Calculated properties

- RbAuI₃ (space group C2/m): r2SCAN+D3 atomic volume 40.3 A^3/atom [expt.: volume 40.85 Å³/atom (295 K, diffraction)]